| compound | symmetry | system | functional | remark | result | measured |
|---|---|---|---|---|---|---|
| HfNb2C | Cmmm | - | r²SCAN | - | formation energy -0.5 eV per atom | - |
| C9H8MnO6 | P2_1, No. 4 | - | r2SCAN+rVV10 | - | electron effective mass 6.80 electron masses | - |
| MgZn3O4(211) surface | Pm-3m, No. 221 | - | r²SCAN | - | surface energy 1.4 J/m² | - |
| Na4Y3ScS8 | R-3m, No. 166 | - | r²SCAN | - | nearest neighbours (Sc–S) 2.64 Å; nearest neighbours (Y–S) 2.73 Å; nearest neighbours (Na–S) 2.88 Å | - |
| Fr6Se2IBr | P-6m2 | +2% biaxial strain in the (0001) plane | r²SCAN | without LO-TO splitting | highest zone-center phonon 138 cm⁻¹ | - |
| La12Ni6Au | Im-3, No. 204 | - | r²SCAN | - | reflectance (450 nm) 53 %; reflectance (550 nm) 57 %; reflectance (633 nm) 63 %; reflectance (650 nm) 64 % | - |
| VNi12Ga3 | P4/mmm, No. 123 | - | r²SCAN | - | electrons per atom (filled shells, Ga 4p) 2.5; band centre from the Fermi level (filled shells, Ga 4p) -4.36 eV | - |
| Pbca HfO2(011) on P63mc GaN(11-20) | - | - | r2SCAN+rVV10 | - | work of separation 1.65 J/m²; shortest distance across 1.88 Å; interface dipole -0.597 eV | - |
| bixbyite Ho2O3 | - | at T = 300 K | r²SCAN | - | median free path (heat carriers) 160 nm; median speed (heat carriers) 2.6 km/s; median lifetime (heat carriers) 52 ps | - |
| tetragonal hafnium oxide (001)/monoclinic alumina(100) stack | - | - | r2SCAN+rVV10 | - | work of separation 0.457 J/m²; shortest distance across 1.98 Å; interface dipole -0.383 eV | - |
| LiErO2 | P2_1/c, No. 14 | at T = 300 K | r²SCAN | - | lattice thermal conductivity 5.7 W/(m K); isotopically pure lattice thermal conductivity 5.7 W/(m K); lattice thermal conductivity in 100 nm grains 3.8 W/(m K); lattice thermal diffusivity 2.2 mm²/s; isochoric heat capacity 2.63 MJ/(m³ K); heat capacity weighted anharmonic linewidth percent of frequency 2.9 | - |
| Ge3As2Te6 | C2/m, No. 12 | - | HSE06 | - | calculated band gap 0.5 eV | - |
| Ti2AlC | R3m | - | r²SCAN | - | phonon-limited resistivity at 300 K 14 μΩ cm | Ti2AlC (P63/mmc): resistivity = 40 μΩ cm (ceramic) |
| Y2NiSn2 | C2/m, No. 12 | - | r²SCAN | - | calculated band gap 0.0 eV | - |
| EuMg2Au2 | I4/mmm, No. 139 | - | r²SCAN | - | volume 23 Å³ per atom | - |
| NbNi2B4 | Immm, No. 71 | - | r²SCAN | - | nearest neighbours (B–B) 1.76 Å; nearest neighbours (Ni–B) 2.06 Å; nearest neighbours (Nb–B) 2.39 Å | - |
| Rb2Te5(110) surface | C2/m, No. 12 | 20.2 Å slab | optB88-vdW | - | calculated smallest direct gap 0.899 eV | - |
| trigonal Li2CeP2(0001)/tetragonal Sr4As2O(001) stack | - | - | r2SCAN+rVV10 | - | work of separation 0.840 J/m²; shortest distance across 2.47 Å; interface dipole -0.796 eV | - |
| orthorhombic GeTe | - | - | MACE-MPA-0 (machine-learned potential) | doubtful | volume 27 Å³ per atom | GeTe (Fm-3m): volume = 27.16 Å³/atom (diffraction) |
| Na6ZnCl8 | Fm-3m, No. 225 | - | r²SCAN | - | energy above hull 16 meV/atom; cohesive energy 3.17 eV/atom; density 2.35 g/cm³ | - |
| Rb4GaI5 | I4 | - | r²SCAN | - | electron effective mass 0.65 electron masses | - |
| AlSnS2 | C2/c, No. 15 | - | r2SCAN+rVV10 | - | energy above hull 104 meV/atom; cohesive energy 4.16 eV/atom; density 3.57 g/cm³; formation energy with spin-orbit coupling -0.814 eV/atom | - |
| hexagonal CaIn2P2(0001)/cubic gallium arsenide (111)B stack, lattice match 2 | - | - | r2SCAN+rVV10 | - | work of separation 1.69 J/m²; shortest distance across 2.56 Å; interface dipole -0.986 eV | - |
| Ca4AsTe2Cl | I4/mmm, No. 139 | constrained to the Ca4SbTe2Cl lattice | r2SCAN50 | - | calculated smallest direct gap 4.642 eV | - |